Calculated properties

Calculations on β-LiZnPO4·H2O with DFT-r2SCAN yield an energy above hull (E_hull) of 5 meV atom⁻¹, a cohesive energy per atom of 4.47 eV atom⁻¹ and a ρ of 2.99 g/cc. Experiment gives LiZnPO4(H2O) (zeolite ABW type, Pna21) a density of 2.86 g/cm³ (powder, 298 K, calculated from X-ray cell, X-ray Rietveld refinement). With r2SCAN+rVV10 with HSE06 band edges, we obtain for orthorhombic PtO2 (100) on top of perovskite YCrO3 (001), coincidence cell 2 a valence-band offset (film minus the substrate) of 0.658 eV and a conduction-band offset (film minus the substrate) of -1.66 eV. Calculations on beta-SnSe [Cmcm] with r2SCAN+rVV10 and r2SCAN yield an average ion-clamped dielectric constant of 21.94. As measured, SnSe (Pnma) has an electronic permittivity of 18 (single crystal, along b, 295 K, far-infrared reflectance). With DFT-HSE06, we obtain for NbOF [P-1] a computed band gap of 0.62 eV. Calculations on ordered Hf1.5Zr0.5B3 [Amm2, orthorhombic] (spin-orbit: if heavy) with Ziman's formula (on r2SCAN's electron-phonon coupling, with PBEsol's spin-orbit correction) yield a phonon-limited TCR at room temperature (r2SCAN, including any SOC correction) of 0.455 % per K. Calculations on the cubic CoSi2 (111)/orthorhombic Ag2GeS3 (010) contact with r2SCAN+rVV10 with HSE06 band edges (remark: this method failed a lab check: a barrier's change between two metals on one substrate) yield an electron barrier height of 0.23 eV and a hole barrier height of 1.39 eV. Calculations on a Si-for-N substitution (SiN) in cubic Hf3N4 [I-43d, cubic] (at the chemical potentials of the host's decomposition phases) with r2SCAN with HSE06 band edges yield a defect formation energy E^f for a mid-gap Fermi level of 10.07 eV. With r2SCAN shifted to the HSE06 gap+SOC, we obtain for FrGeF5 [Imma, orthorhombic] a RI (long-wavelength limit) of 1.45, an ion-clamped dielectric constant of 2.09, a refractive index at 589 nm of 1.45, a long-wavelength birefringence of 0.011, an optical birefringence at 589 nm of 0.012 and a constringence of 86. Calculations on an orthorhombic CaAg (111)/cubic InAs (110) junction with r2SCAN+rVV10 yield a minimum atom–atom distance between film and substrate of 2.71 angstrom and an interface dipole potential of -1.18 eV. Calculations on Fe2CoAl [Pmmm, orthorhombic] with DFT-r2SCAN yield an avg. Bader charge (Fe) of -0.28 e, an avg. Bader charge (Co) of -1.10 e and an avg. Bader charge (Al) of 1.67 e. With r2SCAN+rVV10 with HSE06 band edges, we obtain for a N-for-S substitution (NS) in ordered Hg0.25Cd0.75S [P-43m, cubic] (under the most favorable growth conditions for the defect) (remark: further charges may be stable) a defect formation energy E^f for a mid-gap Fermi level of 4.04 eV. Calculations on F on O's site in Ag2W2O7 [P-1] (site 2i at 0.17 0.51 0.7) with DFT-HSE06 (remark: further charges may be stable) yield a (+1/0) charge transition level above the VBM of 2.27 eV and a (+1/0) charge transition level below the CBM of 0.59 eV. With DFT-r2SCAN, we obtain for the (001) surface of BeAs2 [C2/c] (ending in BeAs over 2 As) a surface energy γ of 1.14 J/m^2. With DFT-r2SCAN, we obtain for Ba2PdZn3 [Fmmm, orthorhombic] a plasma frequency of 3.81 eV, a root-mean-square Fermi velocity of 5.31 ×10⁵ m/s, a resistivity–mean free path product (ρλ) of 19.4 ×10⁻¹⁶ Ω m², a smallest intraband plasma frequency of 3.37 eV, a plasma frequency along the direction where it is highest of 4.02 eV and a ρ0λ along the best axis of 18.3 ×10⁻¹⁶ Ω m². With DFT-r2SCAN, we obtain for In4GeO3 [I4/mmm, tetragonal] a ΔHf of -0.73 eV atom⁻¹. Calculations on ScMoN3 [Cmcm] with DFT-r2SCAN yield a bulk modulus K of 167 GPa. With HSE06+SOC, we obtain for negative charge carriers (e⁻) in ordered ZnSe0.5S0.5 [P3m1, trigonal] a Seebeck coefficient S at T = 900 K and doping concentration 1e+18 cm⁻³ of -419 μV/K, a Seebeck coefficient S at T = 900 K and doping concentration 1e+19 cm⁻³ of -228 μV/K and a Seebeck coefficient S at T = 900 K and doping concentration 1e+20 cm⁻³ of -81 μV/K. With DFT-r2SCAN, we obtain for Pd3Se4 [C2/m] a modulus of rigidity of 24.3 GPa, an E of 66.2 GPa, a negative ratio of transverse to axial strain of 0.36, a ρ of 7.65 g/cc, an incompressibility K of 79.4 GPa and a universal anisotropy index (5G_V/GR + KV/KR − 6) of 0.69. Calculations on YAgTe2 [P-421m, tetragonal] with r2SCAN+rVV10 yield a volume of 29.3 Å^3/atom. Calculations on a-Ta0.65Hf0.35Ox with r2SCAN+rVV10 (remark: a learned potential made the glass) yield a mass density of 8.00 g/cc. With DFT-HSE06, we obtain for Co2V3W(PO4)6 [P1, triclinic] a computed band gap of 2.14 eV. Calculations on a tetragonal Sr3Ti2O7 (001)/tetragonal AlInAs2 (001) [zincblende (100)] junction with r2SCAN+rVV10 yield an ideal work of separation of 0.85 J/m^2, a minimum atom–atom distance between film and substrate of 2.14 angstrom and an interface dipole potential of -3.08 eV. With DFT-r2SCAN, we obtain for Y6SnP2Se3 [C2/m] a lightness in the CIE L*a*b* color space of 60, a CIELAB a* of 2, a CIELAB b* (+ yellow, − blue) of 1 and a chroma in the CIE L*a*b* colour space of 2. With r2SCAN+rVV10, we obtain for GdUTe6 [Amm2, orthorhombic] a computed fundamental gap including spin–orbit effects of 0.00 eV. Calculations on BaV3O8 [P21/m, monoclinic] with PBEsol+U (remark: without LO-TO splitting) yield a top zone-centre optical mode of 992 1/cm. With HSE06+SOC, we obtain for WMoSeS3 [P3m1] an intrinsic electrical conductivity in the a direction divided by the relaxation time at 600 K of 0.00020 ×10¹⁸ per Ω m s and an intrinsic electrical conductivity in the a direction divided by the relaxation time at 900 K of 0.011 ×10¹⁸ per Ω m s. Calculations on ScTaFeCo [F-43m, cubic] with DFT-r2SCAN yield an unscreened Drude plasma energy of 4.18 eV, a ħω of the lowest plasmon of 16.40 eV, an αs (opaque sample) of 46 %, a fraction of daylight transmitted by a 10-nm-thick film of 17 % and a mean imaginary part of the interband dielectric function from 800 to 2500 nm of 22. With DFT-r2SCAN, we obtain for ScZn2Ga [P4/mmm] an imaginary part of the dielectric constant due to interband transitions at 3 eV of 13 and an imaginary part of the dielectric constant due to interband transitions at 5 eV of 10. With r2SCAN+rVV10, we obtain for Y4MnSe7 [Cm] a C46 of 0.1 GPa. With DFT-r2SCAN, we obtain for the 121Sb Mössbauer parameters of Rh4Si3Sb [Pm, monoclinic] a Sb IS vs. InSb of 1.58 mm/s, a Sb quadrupole interaction eQV_zz of 6.49 mm/s, a main component Vzz of the EFG tensor at Sb of -14.8 ×10²¹ V/m² and an EFG asymmetry parameter η at the Sb site of 0.23. Calculations on the (111) surface of Al [Fm-3m] (ending in Al over Al) with DFT-r2SCAN yield a surface energy γ of 0.94 J/m^2. Measurements on Al (fcc, Fm-3m) find a mean surface energy of 1.14 J/m². Calculations on Ta5W4Cr [P4/mmm, tetragonal] with DFT-r2SCAN yield a resistivity × MFP, worst axis of 11.2 ×10⁻¹⁶ Ω m² and a transport spin polarization of 2 %.